CH10AlFN2O6P2 (space group Cmcm), S on F's site / r2SCAN+rVV10 with HSE06 band edges / acceptor ionization energy (0/-): 3.65 eV / E$_c$ − ε(0/-): 3.69 eV
trirutile Al$_2$TeO$_6$, holes in the valence band / HSE06 + SOC / peak τ-scaled power factor σS²/τ at 300 K: 4.7 ×10¹⁰ W/(m K² s) / peak τ-scaled power factor σS²/τ at 600 K: 13 ×10¹⁰ W/(m K² s) / peak τ-scaled power factor σS²/τ at 900 K: 22 ×10¹⁰ W/(m K² s)
Eu/InAlP$_2$(110) Schottky junction / r²SCAN / interface energy E$_{int}$: -2.08 J/m^2
Sc2S (space group P63mc) / r²SCAN / E$_{form}$: -1.39 eV/atom
Cu2HgGa2S5 (space group Cm) / r²SCAN / mean distance between the gallium site and the 4 closest atoms: 2.310 angstrom
vaesite (nickel disulfide) / r²SCAN / elastic modulus C$_{33}$: 189 GPa / elastic modulus C$_{44}$: 69.0 GPa / elastic modulus C$_{66}$: 69.0 GPa
Y$_3$SnSe$_6$ (space group Cmc2$_1$) / r2SCAN+rVV10 / total DOS at the Fermi energy calculated with SOC: 0.15 per eV per atom
Ag$_7$In$_3$ (space group C2/m) / GGA-PBEsol / cell volume per atom: 18.0 Å^3/atom
Sr$_7$Pa$_4$ZrF$_{44}$ (space group P1) / r²SCAN / calculated energy gap: 1.99 eV
TbCuIn (space group P-62m) / r²SCAN / CIELAB lightness L*: 77 / a* (CIELAB colour): -1 / CIELAB yellow-blue coordinate b*: 3 / CIELAB chroma: 4
Bi$_6$GeSe$_{10}$ (space group R-3m) / HSE06 + SOC / thermopower S (undoped, T = 300 K): -114 μV K⁻¹ / thermopower S (undoped, T = 600 K): -96 μV K⁻¹
Pd2BiSb (space group P-6m2) / r²SCAN / density of states at the Fermi level: 0.44 per eV per atom
YWO$_3$N (space group P4$_1$) / r²SCAN / shear modulus μ: 40 GPa / elastic modulus (E): 109 GPa
NiTiSnS$_3$ (space group P2$_1$/m) / r²SCAN / calculated min. direct gap (incl. SOC): 0.12 eV
Ra$_2$PtH$_6$ (space group Cmce) / r²SCAN / cell volume per atom: 15.8 Å^3/atom
RbSbSe$_2$ (space group C2/c) / HSE / calculated energy gap: 2.03 eV
InGa$_2$Al$_2$P$_5$ (space group I-4m2) / GFN1-xTB (tight binding) / elastic modulus C$_{44}$: 45.98 GPa / Hill-averaged Poisson ratio: 0.286 / Vickers hardness predicted by an empirical model: 5.386 GPa / polycrystalline longitudinal sound velocity: 5.918 km s⁻¹ / polycrystalline transverse sound velocity: 3.241 km s⁻¹ / Debye temperature from elastic constants: 380.3 K
AlB2-type magnesium diboride / rMS-RPBEl (remark: doubtful: it includes the strain energy of another functional's geometry) / E$_{form}$: -0.13 eV/atom; vs lab value: formation enthalpy -51.5 kJ/mol (calorimetry)
monoclinic Cu2SiS3 (space group Cc), electrons / r2SCAN + SOC / peak τ-scaled power factor σS²/τ at 300 K: 14 ×10¹⁰ W/(m K² s) / peak τ-scaled power factor σS²/τ at 600 K: 33 ×10¹⁰ W/(m K² s) / peak τ-scaled power factor σS²/τ at 900 K: 46 ×10¹⁰ W/(m K² s)
MnRh$_3$ (space group Pm-3m) / r²SCAN / density of states at the Fermi level: 1.02 per eV per atom
Li$_6$NIBr$_2$ (space group C2/m) / r²SCAN / electric field gradient V$_{zz}$ at N: 0.75 ×10²¹ V/m² / asymmetry parameter η of the N EFG tensor: 0.50 / size of the N NMR quadrupolar coupling C$_Q$: 0.372 MHz / highest ν$_{NQR}$(N): 0.326 MHz / electric field gradient V$_{zz}$ at I: -19.0 ×10²¹ V/m² / asymmetry parameter η of the I EFG tensor: 0.18
CuIn$_2$S$_3$Cl (space group R-3m) / r²SCAN / E$_{form}$: -0.80 eV/atom
Pd$_9$AuGa$_2$ (space group P4/mmm) / r²SCAN / bulk modulus B$_0$: 177 GPa
Ba$_2$SrCl$_6$ (space group P-62m), +4.5% shear, axes [1-100] and [0001] / LDA / calculated smallest direct gap: 4.128 eV
γ-lead tetragermanate / r²SCAN (remark: without LO-TO splitting) / top zone-centre optical mode: 918 cm^-1
NbTiMn$_4$ (space group F-43m), constrained to the HfTiMn$_4$ lattice / PET-OMat-S (machine-learned potential) / lowest zone-center optical phonon frequency (negative if imaginary): 131.9 cm^-1
Cu3Au3Zn2 (space group Immm) / r²SCAN / real permittivity ε′ at 633 nm: -16 / ε″(633 nm): 5.1
Na$_5$Pr$_4$Si$_4$O$_{16}$F (space group I-4), antisite fluorine on the oxygen sublattice ($\mathrm{F_{O}}$), Wyckoff position 8g (0.2, 0.77, 0.05) / r2SCAN with HSE06 band edges / zero-phonon line for hole capture in charge state -1: 4.85 eV / E$_{rel}$ (h⁺ capture at q = -1): 1.47 eV / mean phonon energy E$_{ph}$ for capture of a hole by the -1 charge state: 73 meV / lower bound on the Huang–Rhys factor S for hole capture in charge state -1: 20.1 / ΔE$_b$ (classical, nonradiative hole capture, q = -1): 1.95 eV / E$_{em}$ (radiative h⁺ capture, initial charge -1): 3.38 eV
Sn$_5$Te$_6$ (space group C2/m), temperature: 300 / Boltzmann equation in PET-MAD, on a structure that the potential relaxed and DFT didn't (remark: without scattering by electrons; metallic, and in good metals electrons carry most of the heat; the lattice part leaves out scattering by electrons, so may be too high) / orientationally averaged κ$_{ph}$ at T = 300 K from the BTE with MLIP force constants: 1.21 W/mK / largest eigenvalue of the κ$_l$ tensor at 300 K (MLIP + BTE): 1.56 W/mK / lowest directional lattice thermal conductivity at 300 K from the Boltzmann transport equation with a machine-learning interatomic potential: 0.98 W/mK / ratio of maximum to minimum directional lattice thermal conductivity at 300 K from the Boltzmann transport equation with a machine learning interatomic potential: 1.59 / isotopically pure mean κ$_L$ at 300 K (MLIP, BTE): 1.21 W/mK / κ$_L$ along a at 300 K (MLIP, BTE): 1.29 W/mK
Hf$_2$CdC (space group R3m) / PET-OMAD-S (machine-learned potential) / elastic modulus C$_{44}$: 39.38 GPa / Hill-averaged Poisson ratio: 0.287 / polycrystalline longitudinal sound velocity: 3.969 km s⁻¹ / polycrystalline transverse sound velocity: 2.170 km s⁻¹ / Debye temperature from elastic constants: 279.3 K
Co$_4$Al$_3$Sn (space group P4/mmm) / r²SCAN / cell volume per atom: 12.2 Å^3/atom
Ca$_4$MgTe$_5$ (space group Immm), -1% biaxial strain parallel to (001) / r²SCAN / elastic strain energy: 1.691 meV per atom / average in-plane stress (tensile positive): -0.878 GPa